Simulation summary

VN2F4 (P2/m) was studied in hybrid DFT (HSE06), where its largest unsigned sphere-projected magnetic moment among vanadium sites equals 0.76 μ_B.
Within r²SCAN+rVV10, Tl2ZrS3 (P21/m) is found to have a hole band mass in a direction inclined at 22° to [100] of 0.18 mₑ, a hole effective mass along b of 1.0 mₑ and a hole mass along an axis tilted 11° from [101] of 1.2 mₑ.
amorphous Zn66W18Mg9Ga7 oxide was studied in r²SCAN+rVV10 (remark: a learned potential made the glass), where its average Ga Born effective charge Z* equals 2.99 e, its average Mg Born effective charge Z* equals 2.17 e, its average O Born effective charge Z* equals -1.95 e, its average W Born effective charge Z* equals 5.06 e and its average Zn Born effective charge Z* equals 2.16 e.
Zr₅SbAs₂ (I4/mcm) was studied in DFT (r2SCAN), where its worst-axis resistivity scaling figure of merit ρ0 × λ equals 43.1 ×10⁻¹⁶ Ω m².
Within DFT (r2SCAN), Ti₃Ir₃Ge₂Si (P6̄2m) is found to have a CIE L* of 76, an a* of 0.00, a b* coordinate in CIELAB colour space of 2 and a chroma C* of 2.
Within DFT (r2SCAN), Y₂AuZn₃Al₄ (P4̄m2) is found to have a 3p orbital population per Al atom (occupied states) of 2.7 and an aluminum 3p band centre (filled states only, Fermi level at zero) of -3.17 eV.
Mg₂Cu₃Be (P6₃/mmc) was studied in DFT (r2SCAN), where its ΔEf equals -0.12 eV/atom.
The (100) surface of LaMoO4 (Cmcm) (ending in half a plane of LaMoO4 over LaMoO4) was studied in r²SCAN+U, where its displacement of surface molybdenum atoms away from the middle of the slab equals -0.25 angstrom and its displacement of surface lanthanum atoms away from the middle of the slab equals -0.14 angstrom.
Tb₃Ni₆Ga₂ (Im3̄m) was studied in DFT (r2SCAN), where its 4p orbital population per Ga atom (occupied states) equals 2.5 and its gallium 4p band centre (filled states only, Fermi level at zero) equals -3.28 eV.
Sr₂CaHf₂Ta₂O₁₂ (P1) (temperature: 300) was studied in hybrid DFT (HSE06), where its κL along c at 300 K (HSE06, phonon BTE) equals 2.66 W/m-K.
Within r²SCAN+rVV10, CuAl₅Po₈ (C2) is found to have an energy above the convex hull of 24 meV atom⁻¹, a cohesive energy of 3.26 eV/atom, a mass per unit volume of 6.73 g/cc and an energy of formation including the spin-orbit interaction of -0.115 eV/atom.
Within DFT (r2SCAN), RbCaCl3 (Pm-3m) (remark: without LO-TO splitting) is found to have an ω_max(Γ) of 282 cm-1.
Within r²SCAN+U, CrIrF6 (R-3) is found to have a TC of 15 K, a T_ord (mean field) of 18 K, a ΘCW of 18 K, a bandwidth of the spin-wave dispersion of 4.8 meV, a spin wave stiffness D of 20 meV Å² and an exchange stiffness constant of 0.26 pJ/m.
Within MACE-MPA-0 (machine-learned potential), Ru₂GeO (R3m) is found to have a lowest zone-center optical phonon frequency (negative if imaginary) of 52.55 cm-1.
Within DFT (PBEsol), Cs₃AgBr₄ (Pm3̄m) is found to have a Debye temperature derived from elastic moduli of 117.3 K.
Cs₃Co₂F₉ (C2/c) was studied in r²SCAN+U, where its ΔEf equals -2.61 eV/atom.
Sc₂Rh₄ZnIn (P4/mmm) was studied in DFT (r2SCAN), where its interband contribution to ε2 at 3 eV equals 11 and its interband contribution to ε2 at 5 eV equals 11.
Within DFT (r2SCAN), Cu₂(PO₄)F (C2/c) is found to have a % change in a per 1% change in cell volume of 0.27, a relative change in lattice constant b (%) for a volume expansion of 1% of 0.25 and a percent c-axis strain at 1% volumetric strain of 0.43.
Within DFT (r2SCAN), CoSi₂/Si(110), with segregated S is found to have an interfacial energy σ of 1.00 J/m2.
Within hybrid DFT (HSE06), Bi₂Cu₂O₂TeSe (100) (P4mm) (top layer BiCuOTe, then BiCuOSe, from the bulk band edges) is found to have a surface electron affinity χ of 3.76 eV.
MgCuAgAu (P4/nmm) was studied in DFT (r2SCAN), where its absorption cross section per particle volume (C_abs/V) for a small sphere immersed in water, 400 to 700 nm equals 33 μm²/μm³ and its absorption cross section per particle volume (C_abs/V) for a small sphere immersed in water, 700 to 1350 nm equals 1.5 μm²/μm³.
AgMnS₂ (001) (C2/m) (top layer half a layer of Ag, then S) was studied in DFT (r2SCAN), where its work function equals 4.69 eV.
A random alloy of Al0.733Rh0.267P (F-43m) was studied in DFT (r2SCAN), where its ΔEf equals -0.54 eV/atom.
SnIrS (P2₁/c) (evaluated at temperature T = 600 K) was studied in DFT (r2SCAN), where its phonon frequency at 50% of cumulative κ_lat (grain size 100 nm) equals 62 cm-1 and its phonon frequency at 90% of cumulative κ_lat (grain size 100 nm) equals 109 cm-1.
Within DFT (r2SCAN), EuGe2-type barium disilicide (2 GPa) is found to have a V/N of 24.6 Å³ per atom. Measurements on BaSi2 (P-3m1) at ambient pressure find a volume of 25.20 Å³/atom (diffraction).
Within r²SCAN+U, TlBi₂NiO₆ (R3) is found to have a dNN(Ni–O) of 2.08 angstrom, a dNN(Tl–O) of 2.20 angstrom and a dNN(Bi–O) of 2.24 angstrom.
Within hybrid DFT (HSE06), MnFe₃S₄ (P4̄3m) is found to have a calculated E_gap of 2.41 eV.
Within DFT (r2SCAN), the (001) surface of La2NiCuGe4 (Amm2) (ending in La over Ge) is found to have a work function of 2.15 eV.
Within r²SCAN+U, ZnVP₂O₇ (P1̄) is found to have a TC of 3.4 K, a T_ord (mean field) of 4.9 K, a ΘCW of 4.9 K, a bandwidth of the spin-wave dispersion of 1.4 meV, a spin wave stiffness D of 3.4 meV Å² and an exchange stiffness constant of 0.03 pJ/m.
ScNiZn (P6̄2m) was studied in DFT (r2SCAN), where its shear elastic modulus equals 30.5 GPa, its elastic modulus equals 83.8 GPa, its Poisson's coefficient ν equals 0.38, its mass per unit volume equals 6.10 g/cc, its bulk modulus B equals 112 GPa and its A^U equals 0.67.
Hf2ON2 (P1) was studied in DFT (r2SCAN), where its effective mass of electrons equals 0.67 mₑ.
A neutral Zr vacancy defect (Vac_Zr) in LaZrGe (P4/nmm) (24-atom supercell, referenced to the pure elements) was studied in r²SCAN+SOC (remark: doubtful: it includes the strain energy of another functional's geometry), where its formation enthalpy equals 1.63 eV.